## Nb4Co2N [Fd-3m]
r2SCAN meta-GGA results
remark: without LO-TO splitting
top zone-centre optical mode: 563 1/cm

## SnCdSeTe [Pmn21, #31], at the lattice parameters of SnGeSeTe
rVV10 results
remark: without LO-TO splitting
top zone-centre optical mode: 185 1/cm

## hexagonal ZrO [P-62m, #189], under +3.6% shear between [0001] and [1-100]
r2SCAN meta-GGA results
remark: without LO-TO splitting
top zone-centre optical mode: 535 1/cm

## HfPt2Ga [P63/mmc], +1.5% biaxial strain in the (11-20) plane
PET-OMAD-S (machine-learned potential) results
remark: without LO-TO splitting
top zone-centre optical mode: 220 1/cm

## Ba2IrNiO6 (barium iridium nickel oxide) [Fm-3m, #225], biaxially strained by +3% in the (001) plane
DFT (PBEsol) results
remark: without LO-TO splitting
top zone-centre optical mode: 685 1/cm

## BaAg2GeTeS3 [P1, #1]
r²SCAN+rVV10 results
remark: without LO-TO splitting
top zone-centre optical mode: 386 1/cm

## Cu2CdSiSe4 [Pmn21, #31], +2% uniaxial deformation along [010]
DFT (PBEsol) results
remark: without LO-TO splitting
top zone-centre optical mode: 402 1/cm

## 9R-BaRuO3 [R-3m, #166]
r2SCAN meta-GGA results
remark: without LO-TO splitting
top zone-centre optical mode: 645 1/cm
lab value: highest zone-centre phonon 625 cm⁻¹ (9-layer polytype, single crystal, 300 K, Raman scattering)

## Al4N2AsSb [Pmm2]
DFT (PBEsol) results
remark: without LO-TO splitting
top zone-centre optical mode: 657 1/cm

## Zr3SeS5 [R3, #146], biaxially strained by +1% in the (0001) plane
PET-OMAD-S+D3(BJ) (machine-learned potential) results
remark: without LO-TO splitting
top zone-centre optical mode: 329 1/cm

## intermetallic LaPt3Al2 [P6/mmm, #191]
DFT (PBEsol) results
remark: without LO-TO splitting
top zone-centre optical mode: 376 1/cm

## Ba2Ag(PO4)2 [C2/m, #12]
r2SCAN meta-GGA results
remark: without LO-TO splitting
top zone-centre optical mode: 1103 1/cm

## In5P2As2Sb [C2, #5]
DFT (PBEsol) results
remark: without LO-TO splitting
top zone-centre optical mode: 311 1/cm

## SrClBr [R-3m, #166], biaxially strained by +0.5% in the (11-20) plane
DFT (PBEsol) results
remark: without LO-TO splitting
top zone-centre optical mode: 172 1/cm

## ScAsSe3 [P21/m, #11]
PET-OMAD-S (machine-learned potential) results
remark: without LO-TO splitting
top zone-centre optical mode: 273 1/cm

## gamma-ZrH
r2SCAN meta-GGA results
remark: without LO-TO splitting
top zone-centre optical mode: 1317 1/cm